DFT results

Task: estimate the r²SCAN result for tetragonal Cu2S.
Answer: atomic volume 14.5 Å3/atom
As measured, it has a volume of 15.02 Å³/atom (diffraction).

Q: What does r²SCAN give for Zr4In2N (I41/amd)?
A: The atomic volume is 19.6 Å3/atom.

Task: estimate the r²SCAN result for olivine-type Ca2SiS4.
Answer: atomic volume 24.7 Å3/atom

Task: estimate the r²SCAN+D4 result for Ge2SiSb3 (C2/m, No. 12).
Answer: atomic volume 28.5 Å3/atom